First-principles data

[B3LYP] almandine (Fe₃Al₂Si₃O₁₂): atomic volume = 10 Å^3/atom [measured: volume = 9.51 Å³/atom (diffraction)]
[r2SCAN meta-GGA] Mg₂Pd₈Sn (C2/m): ⟨q_Bader⟩(Mg) = 1.60 e, ⟨q_Bader⟩(Pd) = -0.51 e, ⟨q_Bader⟩(Sn) = 0.85 e
[r²SCAN+rVV10 with HSE06 band edges] trigonal MgAl₂C₂(101̄1) on hexagonal zinc oxide (101̄0): band offset VBM(MgAl₂C₂) − VBM(ZnO) = 1.94 eV, band offset CBM(MgAl₂C₂) − CBM(ZnO) = 1.94 eV
[r2SCAN meta-GGA] La₃Ni₁₃B₂ (P6/mmm) (remark: metallic, and in good metals electrons carry most of the heat): Pugh's ratio B/G = 2.21, longitudinal sound velocity = 5.38 km/s, vt = 2.86 km/s, average sound speed v_avg = 3.19 km/s, Debye temperature = 402 K, κL,min = 1.1 W/m-K
[r²SCAN+U] CaBiCrO₅ (P2₁/c): absolute difference between majority- and minority-spin VBM energies = 1.80 eV, fully spin-polarised energy range at the bottom of the conduction band = 0.90 eV
[HSE06 hybrid DFT] Ru2CrGe (Fm-3m), (111) surface, ending in half a plane of Ru over Cr, from the bulk band edges: surface ionisation energy = 3.6 eV
[r2SCAN meta-GGA] LaYAuSi₃ (Fmmm): interband part of Im ε(ω) at a photon energy of 0.5 eV = 42, interband part of Im ε(ω) at a photon energy of 0.75 eV = 28, interband part of Im ε(ω) at a photon energy of 1 eV = 23, interband part of Im ε(ω) at a photon energy of 1.25 eV = 19, interband part of Im ε(ω) at a photon energy of 1.5 eV = 18, interband part of Im ε(ω) at a photon energy of 2 eV = 20
[r2SCAN meta-GGA] La₂NiO₄ (Cmce): average on-site plus induced spin moment μs per Ni = 1.82 μB
[HSE12] Ba₂V₃O₉ (P2₁), biaxially strained by -1% in the (001) plane: magnetic moment = 0.1 μB per atom
[r²SCAN+rVV10] C₁₀H₁₄CrN₂NaO₈ (C2/c): avg. Bader vol. (Na) = 9.5 Å³, avg. Bader vol. (Cr) = 7.8 Å³, avg. Bader vol. (C) = 6.8 Å³, avg. Bader vol. (O) = 16.5 Å³, avg. Bader vol. (N) = 8.5 Å³, avg. Bader vol. (H) = 5.5 Å³
[r2SCAN meta-GGA] Ba₂PtInO₆ (Fm3̄m): EFG tensor eigenvalue Vzz for Ba = 0.00 ×10²¹ V/m², EFG tensor eigenvalue Vzz for Pt = 0.00 ×10²¹ V/m², EFG tensor eigenvalue Vzz for In = 0.00 ×10²¹ V/m², EFG tensor eigenvalue Vzz for O = 14.3 ×10²¹ V/m², ηQ(O) = 0.00, magnitude of the O quadrupole coupling constant = 8.84 MHz
[r2SCAN meta-GGA] diamond cubic silicon (Fd3̄m), substitutional C dopant next to a Na interstitial (remark: the host may rearrange around C_Si–Na_i(0); the host may rearrange around C_Si–Na_i(-1)): metastable acceptor ionization energy (0/-1) = 0.51 eV
[r²SCAN+rVV10] hexagonal hafnium(0001)/hexagonal indium nitride (112̄0) interface (remark: this method failed a lab check: work of separation): work of separation = 4.69 J/m2
[r2SCAN meta-GGA] Ta₅Al₃C (P6₃/mcm): bulk modulus B0 = 198 GPa
[r2SCAN meta-GGA] TiCoAl₂ (P4/mmm): reflectivity for light of wavelength 450 nm = 45 %, reflectivity for light of wavelength 550 nm = 47 %, reflectivity for light of wavelength 633 nm = 49 %, reflectivity for light of wavelength 650 nm = 49 %
[r²SCAN, of the electrons alone, at long wavelengths] GeAs4Te7 (P-3m1): birefringence = 2.132, optical refractive index = 7.504
[r²SCAN shifted to the HSE06 gap] CsPaMoO6 (Imma): real part of the refractive index for E ∥ a at 589 nm = 2.33, n (E ∥ b, λ = 589 nm) = 2.29, n (E ∥ c, λ = 589 nm) = 2.30
[PET-OMat-S+D3(BJ) (machine-learned potential)] AgSbGa₂S₅ (P3m1), two-dimensional crystal, 1L: cleavage energy Ecl = 0.3 J/m2
[r2SCAN meta-GGA] TiTaGaC (P6̄m2): EFG tensor eigenvalue Vzz for Ti = 1.54 ×10²¹ V/m², ηQ(Ti) = 0.00, magnitude of the Ti quadrupole coupling constant = 9.19 MHz, highest Ti NQR frequency = 1.97 MHz, EFG tensor eigenvalue Vzz for Ta = 9.90 ×10²¹ V/m², ηQ(Ta) = 0.00
[DFT (PBEsol)] CaZnSn (F4̄3m): atomic volume = 24 Å^3/atom [measured: CaZnSn (P63mc): volume = 23.86 Å³/atom (diffraction)]
[HSE06 hybrid DFT] Cr₇Si (Pm3̄): density of states within about 0.2 eV of the Fermi energy = 0.441 states/eV per atom
[optB86b-vdW] fluorite-type nickel disilicide: density of states within about 0.2 eV of the Fermi energy = 0.301 states/eV per atom, Fermi velocity averaged over the Fermi surface = 6.887 10⁵ m/s, orientationally averaged unscreened plasma frequency = 5.651 eV, direction-averaged ρλ = 12.53 10⁻¹⁶ Ω m² [measured: plasma energy = 4.6 eV (Drude fit to optical constants)]
[r²SCAN+U] BaErMn2O5 (P4/nmm): net non-4f magnetic moment = 0.00 μB per formula unit
[r²SCAN shifted to the HSE06 gap] CaMgS₂ (R3̄m): absorption threshold for vertical transitions at α = 1 μm⁻¹ = 4.73 eV, computed absorption onset energy minus bandgap = 0.93 eV, absorption threshold for vertical transitions at α = 10 μm⁻¹ = 4.97 eV, direct absorption coefficient at 589 nm = 0.00 per μm, ideal solar cell efficiency for a 0.5 μm thick absorber with direct absorption only = 0.0 %
[DFT (PBEsol)] InAl₂Sb₃ (Imm2) (remark: without LO-TO splitting): highest optical phonon frequency at Γ = 307 1/cm
[mBEEF] Zr₃S₂Se₂Te₂ (P3m1), P3m1-ordered, unlike-pair fraction 18% (remark: doubtful: it includes the strain energy of another functional's geometry): formation enthalpy = -1.2 eV per atom
[r2SCAN meta-GGA] MgNb₃C₃ (I4₁32): crystal density = 6.26 g/cc, crystal binding energy relative to isolated atoms = 6.58 eV per atom, density of states at the Fermi energy = 0.286 per eV per atom
[r2SCAN meta-GGA] YAu₂Zn₄ (Cmmm): reflectivity for light of wavelength 450 nm = 61 %, reflectivity for light of wavelength 550 nm = 65 %, reflectivity for light of wavelength 633 nm = 60 %, reflectivity for light of wavelength 650 nm = 62 %
[r²SCAN+SOC] post-perovskite calcium stannate, p-type carriers: Seebeck coefficient (1e+18 cm⁻³ doping, 900 K) = 894 μV K⁻¹, Seebeck coefficient (1e+19 cm⁻³ doping, 900 K) = 696 μV K⁻¹, Seebeck coefficient (1e+20 cm⁻³ doping, 900 K) = 498 μV K⁻¹, Seebeck coefficient (1e+21 cm⁻³ doping, 900 K) = 299 μV K⁻¹
[r²SCAN+rVV10] YCl₄ (C2/m): effective mass mn* for electrons 5° away from [101̄] = 1.1 m₀, effective mass mn* for electrons 5° away from [101] = 8.0 m₀
[r2SCAN meta-GGA] Zn₂MoO₄(TeO₃) (P2₁): frequency of the highest polar LO mode = 942 1/cm
[r²SCAN+U] Fe(SeO₄)F (P1̄): convex hull distance ΔE_hull = 0.0 meV atom⁻¹, crystal density = 3.88 g/cc